When In3AlAs4 in P3m1, No. 156 is calculated with HSEsol, the computed direct band gap is 0.809 eV.
We ran HSE03 on wurtzite ZnS in P6_3mc, No. 186 (biaxially strained by -0.8% in the (0001) plane) and found that its computed direct band gap is 3.329 eV. In experiments on unstrained ZnS (2H, P63mc), the band gap is 3.91 eV (2 K, gap at Gamma).
When cubic K3Bi in Fm-3m is calculated with r²SCAN+D3(BJ), the computed direct band gap is 0.750 eV.
When a (11-20)-oriented Ge5Si surface in P3m1, No. 156 (d_slab = 4.0 Å, hydrogen termination) is calculated with HSE06, the computed direct band gap is 2.800 eV.
We ran HSE06@PBE on LaYAl2O6 in P4/mmm and found that its computed direct band gap is 5.080 eV.
When KF in Fm-3m, No. 225 ((001) biaxial strain, ε∥ = +3%, ε⊥ = 0) is calculated with PBE, the computed direct band gap is 5.938 eV. In experiments on unstrained KF (rocksalt, Fm-3m), the band gap is 10.7 eV.
When LaYO3 in P3m1, No. 156 (at 1.5 GPa) is calculated with GW (G0W0 from PBE), the computed direct band gap is 6.280 eV.
When Al2BP3 in I-4m2, No. 119 is calculated with HSE06, the computed direct band gap is 1.790 eV.
When cubic BaCl2 in Fm-3m is calculated with LDA, the computed direct band gap is 5.374 eV.
When KTaO3 in Pm-3m (+1% biaxial strain in the (001) plane) is calculated with GW (G0W0 from PBE), the computed direct band gap is 4.023 eV. Experiment gives unstrained KTaO3 (Pm-3m) a smallest direct gap of 4.35 eV (single crystal, spectroscopic ellipsometry).
When zincblende ZnSe in F-43m, No. 216 (biaxially strained by +2% in the (111) plane) is calculated with RPBE, the computed direct band gap is 0.992 eV. In the lab, ZnSe (F-43m) shows a band gap of 2.7 eV (p-type).
When a nanosheet of MoS2 (two monolayers stacked with a 180° twist, sulfur above molybdenum) is calculated with rev-vdW-DF2, the computed direct band gap is 1.753 eV.
When hexagonal Na3Sb in P63/mmc (-1% biaxial strain in the (0001) plane) is calculated with r2SCAN, the computed direct band gap is 1.021 eV. When unstrained Na3Sb (α, P63/mmc) is measured, the band gap is 1.1 eV.
We ran GW (G0W0 from PBEsol) on In2AlAs3 in I-4m2, No. 119 and found that its computed direct band gap is 0.949 eV.
We ran HSE06@PBE on β-LiGaO2 and found that its computed direct band gap is 4.818 eV. Experimentally, LiGaO2 (Pna21) has a band gap of 5.6 eV (powder, optical band gap).
When a (1 0 0)-oriented PbSbO2Br surface in I4mm, No. 107 (t_film = 5.9 Å) is calculated with HSE06, the computed direct band gap is 2.096 eV. As measured, bulk PbSbO2Br (alloy, I4/mmm) has a band gap of 2.67 eV (UV/Vis diffuse reflectance).